First-principles data

According to r2SCAN, BaLa2NbN4 [#63] has a spectral position of the reflectivity minimum of 720 nm and a reflectance at the local minimum of the reflection spectrum of 8 %.
According to r2SCAN+rVV10, Cs2BaIn2Br6 [#12] has a formation energy of -1.62 eV/atom.
At the r2SCAN level, Cs2BaPu3O12 [#2] shows an energy above the convex hull of 1 meV per atom, a cohesive energy per atom of 5.24 eV/atom, a volumetric mass density of 6.75 g/cm^3 and a formation energy E_f calculated with spin–orbit coupling (SOC) of -2.703 eV/atom.
According to HSE06@PBE, ordered Mg0.125Zn0.875O [#8] (-0.8% (100) biaxial strain) has a calculated lowest direct band-gap energy E_dir of 2.852 eV.
At the HSE06 level, Cu2NiMn3O8 [#166] shows a largest magnitude of the magnetisation integrated over one Mn-centred atomic sphere of 2.91 μ_B, a largest magnitude of the magnetisation integrated over one Ni-centred atomic sphere of 1.68 μ_B, a largest magnitude of the magnetisation integrated over one Cu-centred atomic sphere of 0.23 μ_B and a largest magnitude of the magnetisation integrated over one O-centred atomic sphere of 0.11 μ_B.
At the PBEsol level, MnFeNi2 [#160] (remark: doubtful) shows a formation energy of 0.01 eV/atom.
At the r2SCAN level, CaPt2Sn2 [#129] shows an intraband plasma frequency of 4.96 eV, a Fermi velocity v_F (rms) of 7.23 ×10⁵ m/s, an interconnect figure of merit ρλ of 14.8 ×10⁻¹⁶ Ω m², a smallest principal plasma frequency of 3.10 eV, a maximum plasma energy ħω_p of 5.66 eV and a best-axis ρλ of 11.1 ×10⁻¹⁶ Ω m².
At the PET-OMat-S (machine-learned potential) level, In3Al2N4As [#160] (-3% (10-10) biaxial strain) shows a lowest Γ-point phonon frequency excluding acoustic modes (imaginary reported as negative) of 37.98 cm⁻¹.
According to r2SCAN, YZr2Ir2In3 [#38] has a ρλ along the worst axis of 26.1 ×10⁻¹⁶ Ω m².
According to r2SCAN, LaY3Pd4 [#6] has a bulk modulus of 84 GPa.
At the PBEsol level, Pb4Ga4GeS12 [P-421c] shows a calculated smallest valence-to-conduction band separation at the same k-point of 2.21 eV. Experimentally, it has a band gap of 2.35 eV (optical spectrum).
At the r2SCAN level, Ti2Si [#140] shows an electron-phonon resistivity at 300 K of 26.0 uOhm cm.
At the r2SCAN level, KBaTiNbO6 [#160] shows a rigidity modulus of 45 GPa and an E-modulus of 120 GPa.
At the PET-OMAD-S (machine-learned potential) level, ScZrN2 [#123] (-0.5% [110] uniaxial strain) shows a cell volume per atom of 11.4 Å³/atom.
At the r2SCAN level, La2Zn4Ga3Ge [P-4m2] shows a stiffness coefficient c11 of 126 GPa, a stiffness coefficient c12 of 42.4 GPa, a stiffness coefficient c13 of 62.7 GPa, a stiffness coefficient c33 of 123 GPa and a stiffness coefficient c66 of 48.6 GPa.
At the r2SCAN level, In2Ti2O7 [#12] shows a bulk modulus of 142 GPa.
According to PBEsol, a substitutional Ni impurity at the Co site in RuCo2PtAl4 [#12] (1-in-8 replacement) has a D(E) averaged from about 0.4 eV below to about 0.4 eV above E_F of 0.357 states/eV per atom.
At the r2SCAN+rVV10 level, Cs2Sc2PaS6 [#12] shows a site-resolved magnetic moment (Pa) of 0.88 μ_B.
According to r2SCAN, Ir-193 Moessbauer spectrometry of CrRh9Ir2 [#123] has an Ir Mössbauer shift δ (w.r.t. Ir metal) of 0.69 mm/s.
At the r2SCAN level, the (10-10) surface of Dy3CuGeS7 [P63] (ending in half a plane of Cu over 2 S, from the bulk band edges) (remark: 4f levels left out) shows a surface EA of 3.52 eV.
According to r2SCAN, the (11-21) face of Fe2P-type Pd2Ge (Ge-terminated, with Pd beneath and, on the other side, terminated by 2 Ge, with 2 Pd beneath) has a surface energy γ̄ (mean of top and bottom surfaces) of 1.27 J/m2 and a tensile surface stress averaged over both faces and all in-plane directions of 1.8 N/m.
According to r2SCAN, RbNaHgF6 [#149] has a stiffness coefficient c11 of 34.3 GPa, a stiffness coefficient c12 of 21.0 GPa, a stiffness coefficient c13 of 16.7 GPa, a stiffness coefficient c33 of 24.1 GPa, a stiffness coefficient c44 of 12.0 GPa and a stiffness coefficient c15 of -4.0 GPa.
At the r2SCAN+rVV10 level, Ba2BiAs [#63] shows a 5p-projected electron count per Ba site in the occupied bands of 6.0, a band center ε_5p − E_F of occupied Ba states of -14.08 eV, a 6s-projected electron count per Bi site in the occupied bands of 1.8, a band center ε_6s − E_F of occupied Bi states of -10.43 eV, a 6p-projected electron count per Bi site in the occupied bands of 4.3 and a band center ε_6p − E_F of occupied Bi states of -1.92 eV.
At the r2SCAN level, Hf2TiZn6 [#191] shows a bulk modulus of 118 GPa.
At the r2SCAN+rVV10 level, La2PtO5 [P21/c] shows a cell volume per atom of 13.3 Å³/atom.
According to r2SCAN, LaSiO3F [#190] (for T = 600 K) has a phonon frequency below which 50% of the heat is carried for a grain size of 100 nm of 59 cm⁻¹ and a phonon frequency below which 90% of the heat is carried for a grain size of 100 nm of 452 cm⁻¹.
At the r2SCAN level, CaSc2Si2 [#65] shows a cell volume per atom of 22.6 Å³/atom.
According to PBEsol, YNi6P4 [P-6m2] has a stiffness matrix element C33 of 309.7 GPa, a stiffness matrix element C44 of 76.03 GPa, a Poisson's ratio (Voigt–Reuss–Hill average) of 0.326, a longitudinal wave speed c_L in a polycrystal of 6.431 km/s, a speed of sound (shear waves, polycrystal) of 3.268 km/s and a Debye temperature (elastic) of 476.6 K.
According to GW (G0W0 from HSE06), Ruddlesden-Popper Ba2SnO4 (uniaxial ε_[001] = +1%, ε_⊥ = 0) has a calculated lowest direct band-gap energy E_dir of 5.349 eV.
According to TASK, ordered CaSe0.25Te0.75 [#160] has an effective mass of electrons of 1.81 m_e.
According to r2SCAN+rVV10 with HSE06 band edges, cubic PaN(100) on a rhombohedral AlF3(01-12) substrate (remark: this method failed a lab check: a barrier's change between two metals on one substrate) has an electron injection barrier of 1.87 eV and a hole injection barrier of 8.87 eV.
At the r2SCAN + spin-orbit coupling level, holes in Sr2CuInO3S [P4/nmm] (remark: The undoped crystal's own electrons and holes change the coefficient by 10 μV/K or more up to 10¹⁸ per cm³ at 900 K, and the second set's often at heavier doping and lower temperature too. Those values hang on the gap, and on giving electrons and holes the same relaxation time. r2SCAN usually makes a gap too narrow. HSE06 gives these bands a gap of 2.00 eV) shows a thermopower S with 1e+18 carriers/cm³ at 300 K of 603 μV/K, a thermopower S with 1e+19 carriers/cm³ at 300 K of 406 μV/K, a thermopower S with 1e+20 carriers/cm³ at 300 K of 214 μV/K and a thermopower S with 1e+21 carriers/cm³ at 300 K of 46 μV/K.